Simulation summary

Crystal & Symmetry & System & expt. & Functional & Calculated band gap Eg [eV] \\
\hline
CaSrTeSe & Pmmn, orthorhombic & - & - & r2SCAN+rVV10 & 2.0 \\
Np2MgCs2S6 & C2/m, monoclinic & - & - & HSE06 & 2.6 \\
Ba2CdSe3 & Pnma & - & - & r2SCAN+rVV10 & 2.2 \\
IrHfSr2O6 & Fm-3m, cubic & - & - & r2SCAN & 0.0 \\
Rb4H3Cl & Pm-3m, cubic & - & - & r2SCAN & 3.3 \\
Sn4Ag4Y3 & Immm, orthorhombic & - & - & r2SCAN & 0.0 \\
GaInSe2 & P3m1, trigonal & +4.5% shear strain between [11-20] and [0001] & - & RS-DDH & 1.4 \\
Cu3Sr & R-3m, rhombohedral & - & - & HSE12s & 0.0 \\
Mn3Zn3O8 & C2/m, monoclinic & - & - & r2SCAN & 0.1 \\
CaCl2 & P42/mnm & - & CaCl2 (Pnnm): band gap = 10.5 eV (single crystal, XPS and quantum yield) & HSE06@PBE & 7.1 \\
Co6TiZr2Sc3 & Cmmm, orthorhombic & -2.4% biaxial strain in the (001) plane & - & PBEsol+DMFT & 0.0 \\
HgSrGeSe4 & Ama2, orthorhombic & at 3 GPa & HgSrGeSe4 (Ama2) at ambient pressure: band gap = 2.42 eV (powder) & HSE06 & 1.9 \\